Simulation summary

## Ba5Pt2O9 [P321]
r2SCAN shifted to the HSE06 gap results
energy at which direct absorption first reaches 1 per micrometre: 3.81 eV
computed E_onset − Eg: 0.13 eV
energy at which direct absorption first reaches 10 per micrometre: 4.11 eV
α_direct at λ = 589 nm: 0.00 per μm
theoretical maximum power conversion efficiency of a 0.5 μm thick solar cell from direct absorption: 0.3 %

## ReCaBaN3 [P6_3/mmc]
r2SCAN meta-GGA results
Vzz(N): 6.89 ×10²¹ V/m²
EFG asymmetry parameter η at the N site: 0.42
absolute value of the nuclear quadrupole coupling constant of nitrogen: 3.40 MHz
maximum nitrogen nuclear quadrupole resonance (NQR) frequency: 2.91 MHz

## SnAg6Mg8, (10-11)-cut slab, around 13 Å in thickness, indices relative to the ordered structure's axes, outermost Ag exchanged for Pd
r2SCAN meta-GGA results
electronic DOS in a window of about ±0.2 eV centered on the Fermi energy: 0.382 states/eV per atom

## MgNiPt4Ga2 [P4/mmm]
r2SCAN meta-GGA results
elastic modulus c11: 266 GPa
elastic modulus c12: 163 GPa
elastic modulus c13: 164 GPa
elastic modulus c33: 250 GPa
elastic modulus c44: 89.2 GPa
elastic modulus c66: 109 GPa

## MoCo2 [I41/amd]
DFT (PBEsol) results
formation energy: 0.02 eV/atom

## Y2Ir2Ga [C2/c]
r2SCAN meta-GGA results
CIELAB lightness: 74
CIE 1976 a* coordinate: 1
b*: 1
colour coordinate C* (CIELAB): 2

## 2H-SnS2 [P-3m1]
vdW-DF-cx results
remark: without LO-TO splitting
highest-frequency Γ mode without LO–TO splitting: 334 cm⁻¹
experimental value: highest zone-centre phonon 339 cm⁻¹ (single crystal, room-temperature far-infrared reflectivity)

## AuNb4Ta5 [P4/mmm]
r2SCAN meta-GGA results
nearest-neighbour Ta–Nb distance: 2.80 Å
nearest-neighbour Ta–Au distance: 2.88 Å

## ZnIrRhTi [F-43m], (111) slab, terminated by Rh over Zn
r2SCAN meta-GGA results
E_vac − EF: 4.55 eV

## RuSc6Sb2 [P-62m]
r2SCAN meta-GGA results
saturation magnetisation μ_0M_s: 0.034 T
spin polarisation at the Fermi level: 25 %

## Ga5Ir2Sc5 [Immm]
r2SCAN meta-GGA results
imaginary dielectric function ε2 (interband only) at 0.5 eV: 40
imaginary dielectric function ε2 (interband only) at 0.75 eV: 27
imaginary dielectric function ε2 (interband only) at 1 eV: 31
imaginary dielectric function ε2 (interband only) at 1.25 eV: 26
imaginary dielectric function ε2 (interband only) at 1.5 eV: 26
imaginary dielectric function ε2 (interband only) at 2 eV: 19

## Mg2BrI3 [Pm], two-dimensional structure, number of layers: 1
r2SCAN+D3(BJ) results
energy of cleavage: 0.18 J/m2

## Nb(110)/rock salt-type MgO(001)
r2SCAN+rVV10 with HSE06 band edges results
n-SBH: 2.63 eV

## AuCoS2 [R-3m], negative charge carriers (e⁻)
r2SCAN+SOC results
remark: The undoped crystal's own electrons and holes change the coefficient by 10 μV/K or more up to 10¹⁹ per cm³ at 600 K and up to 10²⁰ at 900 K, and the second set's often at heavier doping and lower temperature too. Those values hang on the gap, and on giving electrons and holes the same relaxation time. r2SCAN usually makes a gap too narrow. HSE06 gives these bands a gap of 1.19 eV
S (900 K, doping 1e+18 cm⁻³): -189 uV/K
S (900 K, doping 1e+19 cm⁻³): -283 uV/K
S (900 K, doping 1e+20 cm⁻³): -337 uV/K
S (900 K, doping 1e+21 cm⁻³): -171 uV/K

## Ag2TbSi2 [I4/mmm], (101) slab, terminated by Ag over Si
r2SCAN meta-GGA results
E_vac − EF: 4.55 eV

## SbSe6IF6 [P2/c]
r2SCAN+rVV10 shifted to the HSE06 gap results
589 nm refractive index along an indicatrix axis inclined at 44° to a: 2.32
index of refraction along b at a wavelength of 589 nm: 2.55
refractive index at 589 nm at 15° to the c axis: 3.15

## rock-salt SrO [Fm-3m], +3% biaxial strain in the (110) plane
HSE06+BSE results
binding energy of the lowest Q = 0 exciton: 0.441 eV
lowest optically allowed excitonic transition energy: 4.397 eV
n(589 nm) with excitonic effects: 2.075
experimental value: unstrained SrO (rock-salt, Fm-3m): refractive index 1.87 (at 589 nm)

## Ba2Pd3PtSn4 [P-4m2]
r2SCAN meta-GGA results
unscreened Drude plasma frequency ħω_p: 4.37 eV
minimum unscreened plasma energy over polarizations: 2.73 eV
lowest plasmon energy ħω_pl: 11.35 eV
quasi-static Q_LSPR (−ε1/ε2) at 633 nm: 0.73
absorptance averaged over the solar spectrum in the opaque limit: 37 %
daylight transmittance of a 10 nm film: 42 %

## CuBaSF [P4/nmm], (100) slab, terminated by CuBaSF over CuBaSF
r2SCAN meta-GGA results
γ_surf: 0.51 J/m2

## Pt3NiW2 [Cm]
r2SCAN meta-GGA results
volume: 14.5 Å³/atom

## NpTl4O5 [I4/m]
r2SCAN+rVV10 results
remark: without scattering by spins
lattice thermal conductivity κa at 300 K from r2SCAN BTE calculations: 1.07 W/m·K
lattice thermal conductivity along the b axis at 300 K (BTE, r2SCAN): 1.07 W/m·K
κph ∥ c (300 K, BTE, r2SCAN): 1.87 W/m·K
average lattice thermal conductivity κL at 300 K without isotope scattering (Boltzmann transport equation, r2SCAN): 1.34 W/m·K
κL along the highest-κ direction at 300 K (r2SCAN, BTE): 1.87 W/m·K

## AgCu3La2Ge4 [P-4m2]
r2SCAN meta-GGA results
resistivity × MFP, worst axis: 28.3 ×10⁻¹⁶ Ω m²

## xenotime YPO4, S atom occupying an O lattice site
HSE06 hybrid DFT results
remark: further charges may be stable
ε(+4/+2) − Ev: 0.01 eV
Ec − ε(+4/+2): 7.82 eV
ε(+2/0) − Ev: 1.60 eV
Ec − ε(+2/0): 6.22 eV
ε(0/-2) − Ev: 6.26 eV
Ec − ε(0/-2): 1.56 eV

## SnInCu3Se2 [R-3m]
DFT (PBEsol) results
formation energy: -0.10 eV/atom

## In3ZnLa2 [Cm]
r2SCAN meta-GGA results
saturation magnetisation μ_0M_s: 0.076 T
spin polarisation at the Fermi level: 22 %

## Pmmn Ag3Sn(100) on Cmcm SrSn(010)
r2SCAN+rVV10 results
work of separation: 1.10 J/m2
d_min (film–substrate): 3.03 Å
V_CPD: 2.44 eV

## Zn2AgPd [Fm-3m]
r2SCAN meta-GGA results
imaginary dielectric function ε2 (interband only) at 3 eV: 3.9
imaginary dielectric function ε2 (interband only) at 5 eV: 5.1

## InSiTe [R-3m]
GW (G0W0 from r2SCAN) results
computed Eg: 1.24 eV

## PtIr2V3 [P4/mmm]
r2SCAN meta-GGA results
average Bader volume per V atom: 9.4 Å^3
average Bader volume per Ir atom: 18.1 Å^3
average Bader volume per Pt atom: 18.7 Å^3

## RhZr3O [Cmcm]
r2SCAN meta-GGA results
unscreened Drude plasma frequency ħω_p: 3.64 eV
minimum unscreened plasma energy over polarizations: 2.70 eV
lowest plasmon energy ħω_pl: 9.95 eV
quasi-static Q_LSPR (−ε1/ε2) at 633 nm: 0.04
absorptance averaged over the solar spectrum in the opaque limit: 43 %
daylight transmittance of a 10 nm film: 24 %

## BiInCs2Br6 [Fm-3m]
BEEF-vdW results
mh* (harmonic average over directions): 0.139 m₀

## AlMo6Ge [Pm-3]
r2SCAN meta-GGA results
bulk modulus B0: 244 GPa